Calculations on Nb2NaSe4 (Pnnm, no. 58) with r2SCAN+rVV10 yield a density ρ of 5.50 g/cm^3, a cohesive energy of 4.79 eV/atom and a Fermi-level density of states of 0.50 per eV per atom.
With r2SCAN+rVV10, averaged at 300 K, we obtain for VTlO3 (R-3, no. 148) a direction-averaged hole mass of 0.89 m_e.
Calculations on HgBi2O2Se2 (P-4m2, no. 115) with HSE06+D3 yield a calculated bandgap of 0.70 eV.
Calculations on IrLi2Sb (F-43m, no. 216) with DFT (r2SCAN) yield a ΔEf of -0.48 eV/atom.
Calculations on SiAsH (R-3, no. 148) with DD-r2SCANH with spin-orbit coupling yield a calculated bandgap of 2.97 eV.
Calculations on ZrNiSr2O6 (R-3, no. 148) with DFT (r2SCAN) yield a static k value of 25.6.
With HSE (33% exact exchange) defect energies in mass action, we obtain for SnSe:Na (N_Na = 10^19.35 cm⁻³, T_growth = 460 °C, anion share = 1) a log₁₀ of the free-hole density nh in cm⁻³ of 19.37, a compensating charge density (log10 of the value in cm⁻³) of 15.01 and a chemical potential excess over saturation of -0.0381 eV.
Calculations on HgZnSSe (R3m) with DFT (PBE) yield an arithmetic mean of the Voigt and Reuss shear moduli of 19.19 GPa, a polycrystalline Young's modulus (Hill) of 51.21 GPa, a single-crystal elastic constant C11 of 75.98 GPa, a single-crystal elastic constant C12 of 34.53 GPa, a single-crystal elastic constant C13 of 36.35 GPa and a single-crystal elastic constant C33 of 101.6 GPa.
With PET-OMAD-S (machine-learned potential), we obtain for FeSi-type CoSi a longitudinal sound speed in the polycrystalline material of 7.502 km/s, a vt (polycrystal) of 4.183 km/s and a Debye temperature derived from elastic moduli of 632.4 K. Experiment gives it a Debye temperature of 625 K (single crystal, from elastic constants, from measured low-temperature elastic constants).
Calculations on SnInPN4 (I-4, no. 82) with DFT (r2SCAN) yield a density ρ of 5.50 g/cm^3, an energy relative to the most stable decomposition products of -47 meV atom⁻¹ and a cohesive energy of 4.27 eV/atom.
Calculations on VO2F (Pc, no. 7) with DFT (r2SCAN) yield a volume per atom of 12.3 Å³/atom.
Calculations on YPt3 (P63/mmc) with DFT (PBE) yield a density ρ of 15.77 g/cm^3, an energy relative to the most stable decomposition products of 54 meV atom⁻¹, a cohesive energy of 6.13 eV/atom and a Fermi-level density of states of 0.96 per eV per atom.
Calculations on Lu2NaKTe4 (R-3m, no. 166) with r2SCAN+rVV10 yield a magnetization M of 0.00 μB per atom.
Calculations on the (11-20) surface of RuCuAl4 (R-3m) (4.1 Å film) with DFT (PBEsol) yield an average nearest-neighbor distance ⟨dNN⟩ of 2.440 angstrom, a film thickness (nucleus to nucleus) of 2.132 angstrom and a minimum nearest-neighbour distance of 2.402 angstrom.
Calculations on Au ((110) plane strained biaxially by -1.5%) with DFT (r2SCAN) yield a density of states within about 0.2 eV of the Fermi energy of 0.270 states/eV per atom, an average band velocity magnitude at EF of 14.32 10⁵ m/s, a free-carrier plasma energy averaged over all directions of 9.144 eV, a direction-averaged ρλ of 8.527 10⁻¹⁶ Ω m² and a mean in-plane stress σ∥ (positive = tensile) of -0.207 GPa. When unstrained Au (Fm-3m) is measured, the plasma energy is 9.02 eV (Drude fit to measurements, epsilon infinity taken as 1).
With r2SCAN+U, we obtain for CrLi3F6 (R-3, no. 148) a density ρ of 3.04 g/cm^3 and an energy relative to the most stable decomposition products of 1 meV atom⁻¹.